SrRh2O6 (space group P-31m), (11-20) surface, 7.8 Å film
functional: PBEsol+DMFT
electronic heat capacity coefficient γ: 20.421 mJ/(mol K²)

NiCuTe (space group F-43m), at 10 GPa
functional: PBEsol+DMFT
electronic heat capacity coefficient γ: 3.693 mJ/(mol K²)

CoPt, thin (001)-oriented layer, thickness ≈ 7 Å, Ni substituted for the outermost Pt
functional: PBEsol+DMFT
electronic heat capacity coefficient γ: 100.34 mJ/(mol K²)

LiFeP (space group P4/nmm, tetragonal), under 1.5 GPa pressure
functional: PBEsol+DMFT
electronic heat capacity coefficient γ: 5.076 mJ/(mol K²)
expt.: LiFeP (P4/nmm): Sommerfeld coefficient = 16.08 mJ/(mol K²) (at low temperatures, from the heat capacity above Tc, on a polycrystal)

hcp nickel (Ni) (space group P63/mmc, hexagonal)
functional: PBEsol+DMFT
electronic heat capacity coefficient γ: 28.36 mJ/(mol K²)
expt.: Ni (fcc, Fm-3m): Sommerfeld coefficient = 7.28 mJ/(mol K²) (specific heat)

LiVSe2 (space group P-3m1, trigonal), under 4 GPa pressure
functional: PBEsol+DMFT
electronic heat capacity coefficient γ: 15.244 mJ/(mol K²)

Nb12Se3S (space group Fm-3)
functional: PBEsol+DMFT
electronic heat capacity coefficient γ: 30.18 mJ/(mol K²)

V7Fe6 (space group R-3m)
functional: PBEsol+DMFT
electronic heat capacity coefficient γ: 80.22 mJ/(mol K²)

Nb2MoCo (space group P4/mmm, tetragonal), +3.6% axial strain along [001] at fixed cross-section
functional: PBEsol+DMFT
electronic heat capacity coefficient γ: 16.244 mJ/(mol K²)

VNi5As (space group P4/mmm, tetragonal)
functional: PBEsol+DMFT
electronic heat capacity coefficient γ: 35.980 mJ/(mol K²)

La2Pd2Cu (space group Immm), (100) surface, 9.1 Å film
functional: PBEsol+DMFT
electronic heat capacity coefficient γ: 9.170 mJ/(mol K²)

MgFe6Ge4, thin (0001)-oriented layer, with a thickness of about 13 Å, orientation given in the ordered crystal's own axes
functional: PBEsol+DMFT
electronic heat capacity coefficient γ: 221.2 mJ/(mol K²)

MgTaRh2 (space group P4/mmm, tetragonal)
functional: PBEsol+DMFT
electronic heat capacity coefficient γ: 7.640 mJ/(mol K²)

Zr2PdSb3 (space group P-4m2), +1.5% biaxial strain in the (001) plane
functional: PBEsol+DMFT
electronic heat capacity coefficient γ: 6.780 mJ/(mol K²)

Pd2AgSn (space group P4/mmm, tetragonal)
functional: PBEsol+DMFT
electronic heat capacity coefficient γ: 3.900 mJ/(mol K²)

Mg2ZrRh4Ge (space group P4/mmm)
functional: PBEsol+DMFT
electronic heat capacity coefficient γ: 5.480 mJ/(mol K²)

Nb3Ge2 (space group P4/mbm, tetragonal)
functional: PBEsol+DMFT
electronic heat capacity coefficient γ: 8.600 mJ/(mol K²)

Pd2RhAl (space group P4/mmm, tetragonal)
functional: PBEsol+DMFT
electronic heat capacity coefficient γ: 10.612 mJ/(mol K²)

Ba4NiBiO8 (space group Cmmm, orthorhombic), uniaxial strain ∥ [001]: +3%
functional: PBEsol+DMFT
electronic heat capacity coefficient γ: 14.98 mJ/(mol K²)

IrNi5 (space group Cmmm, orthorhombic)
functional: PBEsol+DMFT
electronic heat capacity coefficient γ: 40.332 mJ/(mol K²)

Pt4In, (100) film, about 9 Å thick ({310} on the underlying cubic axes), with Pd for the outermost Pt
functional: PBEsol+DMFT
electronic heat capacity coefficient γ: 10.985 mJ/(mol K²)

NbZr5N6 (space group P4/mmm, tetragonal)
functional: PBEsol+DMFT
electronic heat capacity coefficient γ: 9.17 mJ/(mol K²)

Cs3RhO4 (space group I4/mmm, tetragonal)
functional: PBEsol+DMFT
electronic heat capacity coefficient γ: 9.160 mJ/(mol K²)

BaRu2O6 (space group P-31m, trigonal)
functional: PBEsol+DMFT
electronic heat capacity coefficient γ: 10.728 mJ/(mol K²)

NbW2MoS8 (space group Pmm2, orthorhombic), +1.2% shear, axes [001] and [100]
functional: PBEsol+DMFT
electronic heat capacity coefficient γ: 6.77 mJ/(mol K²)

Ni3GaTe2, sheet
functional: PBEsol+DMFT
electronic heat capacity coefficient γ: 9.972 mJ/(mol K²)

Ta3NbFe4Co4Ga4 (space group P-43m, cubic)
functional: PBEsol+DMFT
electronic heat capacity coefficient γ: 94.38 mJ/(mol K²)

α-TiPd
functional: PBEsol+DMFT
electronic heat capacity coefficient γ: 7.066 mJ/(mol K²)

SnPdTe3Se (space group P3m1)
functional: PBEsol+DMFT
electronic heat capacity coefficient γ: 5.496 mJ/(mol K²)

Sc4TiAs5, thin (100)-oriented layer, approximately 8 Å thick, {310} in cubic notation, with magnesium replacing the outermost scandium
functional: PBEsol+DMFT
electronic heat capacity coefficient γ: 2.60 mJ/(mol K²)

SrCoNiP2 (space group F222), I-4m2 order
functional: PBEsol+DMFT
electronic heat capacity coefficient γ: 12.115 mJ/(mol K²)

Ti2SiMoC4 (space group P3m1, trigonal)
functional: PBEsol+DMFT
electronic heat capacity coefficient γ: 5.928 mJ/(mol K²)